Co4Pd2PtMn in Pmmm / MACE-MPA-0 (machine-learned potential) (remark: without LO-TO splitting) / maximum zone-center phonon frequency (no LO-TO splitting) 216 cm⁻¹
AuK2P in Cmcm / r2SCAN+rVV10 (remark: without LO-TO splitting) / maximum zone-center phonon frequency (no LO-TO splitting) 324 cm⁻¹
delafossite RhCuO2 / DFT (PBE) (remark: without LO-TO splitting) / maximum zone-center phonon frequency (no LO-TO splitting) 654 cm⁻¹
defect chalcopyrite zinc thiogallate / PET-OMAD-S (machine-learned potential) (remark: without LO-TO splitting) / maximum zone-center phonon frequency (no LO-TO splitting) 359 cm⁻¹
LaBrCl2 in P21/m / r2SCAN+rVV10 (remark: without LO-TO splitting) / maximum zone-center phonon frequency (no LO-TO splitting) 240 cm⁻¹
blue gold (In2Au) / PET-MAD-S 1.6 (machine-learned potential) (remark: without LO-TO splitting) / maximum zone-center phonon frequency (no LO-TO splitting) 112 cm⁻¹
Hf3S4Se2 in C2/m / PBE+D3(BJ) (remark: without LO-TO splitting) / maximum zone-center phonon frequency (no LO-TO splitting) 313 cm⁻¹
L10 AuCu in P4/mmm / PET-OMat-S (machine-learned potential) (remark: without LO-TO splitting) / maximum zone-center phonon frequency (no LO-TO splitting) 188 cm⁻¹
BaSbO3 in P-1 / DFT (r2SCAN) (remark: without LO-TO splitting) / maximum zone-center phonon frequency (no LO-TO splitting) 668 cm⁻¹ [experiment: BaSbO3 (breathing-distorted cubic perovskite, Fm-3m): highest zone-centre phonon = 672 cm⁻¹ (powder, Raman scattering)]
NbHfC2 in P-6m2 / DFT (r2SCAN) (remark: without LO-TO splitting) / maximum zone-center phonon frequency (no LO-TO splitting) 682 cm⁻¹
schafarzikite-type MgSb2O4 / DFT (r2SCAN) (remark: without LO-TO splitting) / maximum zone-center phonon frequency (no LO-TO splitting) 751 cm⁻¹
θ-TaN in P-6m2, +2.25% uniaxial strain along [1-100] / DFT (PBEsol) (remark: without LO-TO splitting) / maximum zone-center phonon frequency (no LO-TO splitting) 545 cm⁻¹
Ta2VMoC2 in P3m1 / MACE-MPA-0 (machine-learned potential) (remark: without LO-TO splitting) / maximum zone-center phonon frequency (no LO-TO splitting) 599 cm⁻¹
geikielite (MgTiO3) in R-3, at 5 GPa / PET-OMAD-S (machine-learned potential) (remark: without LO-TO splitting) / maximum zone-center phonon frequency (no LO-TO splitting) 715 cm⁻¹ [experiment: MgTiO3 (R-3) at ambient pressure: highest zone-centre phonon = 714 cm⁻¹ (powder, 293 K, Raman spectroscopy)]
sodium calcium orthosilicate in I-4 / DFT (r2SCAN) (remark: without LO-TO splitting) / maximum zone-center phonon frequency (no LO-TO splitting) 866 cm⁻¹
Bi2Te3 in R-3m / DFT (PBE) (remark: without LO-TO splitting) / maximum zone-center phonon frequency (no LO-TO splitting) 137 cm⁻¹ [experiment: highest zone-centre phonon = 134 cm⁻¹ (tetradymite, Raman spectroscopy)]